{"compound": "O4VYb", "space_group": "I41/amd", "system": "calculated at 600 K", "method": "r²SCAN", "ω at 50% κ_ph accumulation [cm^-1]": 65, "ω at 90% κ_ph accumulation [cm^-1]": 318}
{"compound": "GeSb2S4", "space_group": "R3m", "system": "(0001) surface", "method": "r2SCAN+rVV10", "E_surf [J/m^2]": 0.17}
{"compound": "Ge3S2Se2Sn", "space_group": "R3m", "system": "(11-20)-oriented surface, 3.9 Å thin film", "method": "HSEsol", "calculated direct gap E_g,dir [eV]": 1.667}
{"compound": "Ni2Al3Ge", "space_group": "Pnma", "method": "r2SCAN, from the optical spectrum", "Drude plasma frequency [eV]": 6.13}
{"compound": "largely disordered Al3Pt/Al2O3 stack", "method": "r²SCAN", "remark": "a learned potential made the glass; this method failed its lab check", "effective work function of the metal on the dielectric [eV]": 3.586}
{"compound": "Cd2TiZn", "space_group": "P4/mmm", "system": "in the unit cell of TiZnIn2", "method": "HSE", "magnetic moment [μB/atom]": 0.53}
{"compound": "HfSc5", "space_group": "Amm2", "method": "r²SCAN", "magnetic moment [μB/atom]": 0.44}
{"compound": "Mn2O9Sr3W", "space_group": "P-3m1", "method": "r2SCAN+U", "V/N [A^3/atom]": 12.3}
{"compound": "epsilon-NNb", "space_group": "P63/mmc", "method": "r²SCAN", "width of the hyperbolic region [eV]": 0.00, "mean interband ε″ (800–2500 nm)": 72}
{"compound": "CoGa8La2", "space_group": "P4/mmm", "system": "under uniaxial strain of +2% in the [100] direction", "method": "optB88-vdW", "average DOS within approximately ±0.4 eV of the Fermi level [states/eV per atom]": 0.437}
{"compound": "C3Re2U2", "space_group": "C2/m", "method": "r²SCAN", "magnetic moment [μB/atom]": 0.00}
{"compound": "K3Pr2Se6Tb", "space_group": "C2/m", "method": "HSE", "remark": "4f levels left out", "calculated bandgap energy [eV]": 2.64}
{"compound": "Mg7Sc3", "space_group": "C2/m", "method": "r²SCAN", "stiffness coefficient c44 [GPa]": 19.0, "stiffness coefficient c55 [GPa]": 39.9, "stiffness coefficient c66 [GPa]": 49.0, "stiffness coefficient c15 [GPa]": 23.6, "stiffness coefficient c25 [GPa]": -10.2, "stiffness coefficient c35 [GPa]": -12.1}
{"compound": "C6H16N2O6P2Pb", "space_group": "C2/c", "method": "HSE", "calculated bandgap energy [eV]": 5.12}
{"compound": "Ag2SiTe4Zn", "space_group": "Pc", "system": "temperature: 600, bands: hse06, carriers: electrons, doping: 19", "method": "phonons at Γ and the response to a field (r2SCAN)", "static dielectric constant ε_s (AMSET input)": 10.7, "effective polar optical phonon energy [meV]": 20}
{"compound": "As2Ba2OZn2", "space_group": "P63/mmc", "method": "r²SCAN", "static dielectric constant ε_0": 19.4}
{"compound": "SSiY", "space_group": "P4/nmm", "method": "r²SCAN", "red-green coordinate a* minus yellow-blue coordinate b*": -30}
{"compound": "CaSn4Te5", "space_group": "I4/mmm", "method": "r2SCAN+rVV10", "V_zz at the Ca nucleus [×10²¹ V/m²]": 0.34, "EFG asymmetry parameter η at the Ca site": 0.00, "abs(C_Q) for Ca [MHz]": 0.332, "Ca NQR frequency ν_NQR (highest line) [MHz]": 0.071}
{"compound": "RhSbTa6", "space_group": "Pm-3", "system": "superlattice period 1 + 1", "method": "rev-vdW-DF2", "calculated bandgap energy [eV]": 0.00}
{"compound": "Ga2Hf6Ir", "space_group": "P-62m", "system": "193Ir nuclear gamma resonance (NGR) spectrum", "method": "r²SCAN", "δ(Ir) relative to metallic Ir [mm/s]": 2.59}
{"compound": "BaBr6Mn", "space_group": "C2/c", "method": "HSE", "maximum absolute site-projected moment within Mn spheres [μ_B]": 3.57, "maximum absolute site-projected moment within Br spheres [μ_B]": 0.10}
{"compound": "a-Se-Ge (33 at.% Ge, balance Se)", "method": "r2SCAN+rVV10", "remark": "a learned potential made the glass", "high-frequency relative permittivity (ε_∞)": 6.32, "static dielectric constant κ": 8.75}
{"compound": "I4/mcm Ta2Si(101) on Immm Li2PdO2(011)", "method": "r2SCAN+rVV10 with HSE06 band edges", "remark": "this method failed a lab check: a barrier's change between two metals on one substrate", "Φ_Bn [eV]": 1.72, "Φ_Bp [eV]": 1.52}
{"compound": "CaIrGa3Al", "space_group": "Pmma", "method": "r²SCAN", "occupation n_3p per Al atom": 2.1, "Al 3p-band center vs. E_F (occupied states) [eV]": -3.80}
{"compound": "BaBr2O6", "space_group": "Fdd2", "method": "r²SCAN", "V/N [A^3/atom]": 18.1, "expt.": "BaBr2O6 (C2/c): volume = 17.99 Å³/atom (diffraction)"}
{"compound": "SiO2(110) (I-42d) on CdBr2(0001) [4H polytype], coincidence cell 2", "method": "r2SCAN+rVV10", "work of interfacial separation [J/m^2]": 0.662, "shortest interatomic distance across the interface [Å]": 2.22, "potential step due to the interface dipole [eV]": 2.22}
{"compound": "Sr2ZnBiSb", "space_group": "Cmc21", "method": "r2SCAN+rVV10 and r2SCAN", "largest squared electromechanical coupling factor for thickness-shear vibration [%]": 15.1, "maximum effective transverse piezoelectric coefficient e_31,f [C m⁻²]": 1.04, "highest piezoelectric harvester figure of merit [GPa]": 6.0}
{"compound": "SrAg2SnSe2S2", "space_group": "C2", "method": "r2SCAN+rVV10", "V/N [A^3/atom]": 25.0}
{"compound": "FeRuSi2", "space_group": "Pmma", "method": "r²SCAN", "V_zz at the Fe nucleus [×10²¹ V/m²]": 1.86, "EFG asymmetry parameter η at the Fe site": 0.38, "V_zz at the Ru nucleus [×10²¹ V/m²]": -1.82, "EFG asymmetry parameter η at the Ru site": 0.31, "abs(C_Q) for Ru [MHz]": 20.2, "Ru NQR frequency ν_NQR (highest line) [MHz]": 5.96}
{"compound": "Nb2AlC MAX phase", "space_group": "P63/mmc", "system": "Hg substituting for Al, 1 in 8", "method": "r²SCAN", "a [Å]": 3.112, "c lattice constant [Å]": 14.03, "average of the 12 shortest interatomic distances from the doping site [Å]": 3.019, "relative variation of the volume per atom [%]": 1.142}
{"compound": "BaNiZn3", "space_group": "Cmcm", "method": "r²SCAN", "mean Bader effective charge Q_B of Ba [e]": 1.08, "mean Bader effective charge Q_B of Ni [e]": -0.43, "mean Bader effective charge Q_B of Zn [e]": -0.22}
{"compound": "Bi4Hf3Ti2", "space_group": "C2/m", "method": "r²SCAN", "V_zz at the Ti nucleus [×10²¹ V/m²]": 1.64, "EFG asymmetry parameter η at the Ti site": 0.75, "abs(C_Q) for Ti [MHz]": 9.81, "Ti NQR frequency ν_NQR (highest line) [MHz]": 1.98}